Calculated properties

Within r²SCAN, Pt$_{2}$TiHfCa (I$\bar{4}$m2) is found to have a field gradient Vzz (Ti) of 2.58 ×10²¹ V/m², a field gradient's asymmetry (Ti) of 0.00, a quadrupole coupling size (Ti) of 15.4 MHz and a highest NQR line (Ti) of 3.30 MHz. InLaF$_{6}$ (Fm$\bar{3}$m) was studied in GGA-PBEsol, where its static permittivity equals 6. Within MS2, Co$_{3}$Ir$_{3}$Ta$_{2}$ (Pm) (on the lattice of Mo2Ir3Co3) (remark: doubtful: the cells may be in different spin or electronic states, so their differences needn't come from the stated change) is found to have a density of states within about 0.2 eV of the Fermi level of 0.575 states/eV per atom. The Mössbauer signal from 99Ru nuclei in RuFeY$_{2}$O$_{7}$ (Imma) was studied in r²SCAN, where its isomer shift against Ru metal (Ru) equals 0.03 mm/s, its quadrupole coupling (Ru) equals 0.60 mm/s, its field gradient Vzz (Ru) equals 7.71 ×10²¹ V/m² and its field gradient's asymmetry (Ru) equals 0.63. Within r2SCAN+rVV10 with HSE06 band edges, H$_\text{i}$ in SnAu$_{2}$BaS$_{4}$ (C222$_{1}$) is found to have a unpaired electrons (charge +1) of 0.00, a unpaired electrons (charge 0) of 1 and a unpaired electrons (charge -1) of 0.00. Within rVV10, C$_{12}$H$_{14}$MnN$_{4}$O$_{14}$ (P$\bar{1}$) (at 1 GPa) (remark: doubtful) is found to have a volume of 9 Å³ per atom. In experiments on C12H14MnN4O14 (P-1) at ambient pressure, the volume is 9.99 Å³/atom (297 K, diffraction). In$_{3}$O (P6$_{3}$22) was studied in r²SCAN, where its density of states within about 0.2 eV of the Fermi level equals 0.192 states/eV per atom. Within r²SCAN, Sr$_{3}$Ga$_{3}$Ge$_{2}$TaO$_{14}$ (P321) (at 300 K) is found to have a lattice thermal conductivity of 1.7 W/(m K), an isotopically pure lattice thermal conductivity of 1.7 W/(m K), a lattice thermal conductivity in 100 nm grains of 1.5 W/(m K), a lattice thermal diffusivity of 0.73 mm²/s, an isochoric heat capacity of 2.32 MJ/(m³ K) and a heat capacity weighted anharmonic linewidth percent of frequency of 3.0. GdCu3Mn4O12 (Im-3) was studied in r2SCAN+U, where its shear modulus equals 108 GPa, its Young's modulus equals 277 GPa, its Poisson ratio equals 0.29, its density equals 6.56 g/cm³, its hydrostatic bulk modulus equals 218 GPa and its universal anisotropy index equals 0.01. Within r²SCAN, Mg2Pd2In (P4/mbm) is found to have a mean Bader charge (Mg) of 1.58 e, a mean Bader charge (Pd) of -1.59 e and a mean Bader charge (In) of 0.02 e. Nb6NiAl2 (P-62m) was studied in r²SCAN, where its states at the Fermi level equals 0.70 per eV per atom. In$_{5}$P$_{2}$As$_{3}$ (I$\bar{4}$m2) was studied in HISS, where its computed smallest direct gap equals 1.067 eV. Experiment gives In5P2As3 (alloy, F-43m) a band gap of 0.79 eV (film, 77 K, photoluminescence). Within the Bethe-Salpeter equation (on r2SCAN's bands), Zn2TiO4 (P4322) is found to have a binding energy of the lowest singlet exciton by the Bethe-Salpeter equation of 0.611 eV, a height of the lowest singlet exciton above the lowest triplet of 37.7 meV, a best-polarised oscillator strength of the first bright exciton of 0.7 per nm³, a total oscillator strength of the first bright exciton of 0.229 per nm³, a separation of the lowest singlet from the first that isn't dark of 0.000 meV and a height of the first bright exciton above the lowest singlet of 266 meV. Ga$_{3}$Pt$_{2}$Sr$_{4}$ (C2/m) was studied in r²SCAN, where its elastic constant (C44) equals 21.8 GPa, its elastic constant (C55) equals 21.2 GPa, its elastic constant (C66) equals 27.5 GPa, its elastic constant (C15) equals -0.7 GPa, its elastic constant (C25) equals -4.9 GPa and its elastic constant (C35) equals 8.3 GPa. HgMg3Te4 (Amm2) (-1% uniaxial strain along [001]) was studied in SevenNet-l3i5+D3(BJ) (machine-learned potential), where its energy relative to the unstrained cell equals 0.168 meV/atom and its uniaxial stress, positive in tension equals -0.161 GPa. Bi$_{2}$Ca$_{2}$Ba$_{2}$Se (I4/mmm) was studied in r2SCAN+rVV10, where its energy above hull equals 34 meV/atom, its cohesive energy equals 3.84 eV/atom, its density equals 5.36 g/cm³ and its formation energy with spin-orbit coupling equals -1.442 eV/atom.